{"compound": "CuPt-type In₀.₅Ga₀.₅P", "method": "r2SCAN", "atomic volume [Å3/atom]": 23.0}
{"compound": "olivine-type Cd₂GeO₄", "method": "r2SCAN", "atomic volume [Å3/atom]": 13.8, "experiment": "volume = 13.54 Å³/atom (diffraction)"}
{"compound": "Ni₄Ga₃Ge", "space_group": "R3, rhombohedral", "method": "r2SCAN", "atomic volume [Å3/atom]": 12.3}
{"compound": "C40 CrSi2", "space_group": "P6222", "method": "PBEsol", "atomic volume [Å3/atom]": 11.6, "experiment": "volume = 12.02 Å³/atom (diffraction)"}
{"compound": "NiAuSn", "space_group": "P6₃/mmc, hexagonal", "method": "r2SCAN+rVV10", "atomic volume [Å3/atom]": 16.2}
{"compound": "macedonite (PbTiO₃)", "system": "+4.5% biaxial strain in the (110) plane", "method": "HSE06", "atomic volume [Å3/atom]": 14.5, "experiment": "unstrained PbTiO3 (P4mm): volume = 12.62 Å³/atom (298 K, diffraction)"}
{"compound": "Mn5Te8", "space_group": "C2/m", "method": "r2SCAN+rVV10", "atomic volume [Å3/atom]": 26.0}
{"compound": "NbW₃", "space_group": "Fm-3m, cubic", "method": "r2SCAN", "atomic volume [Å3/atom]": 16.3}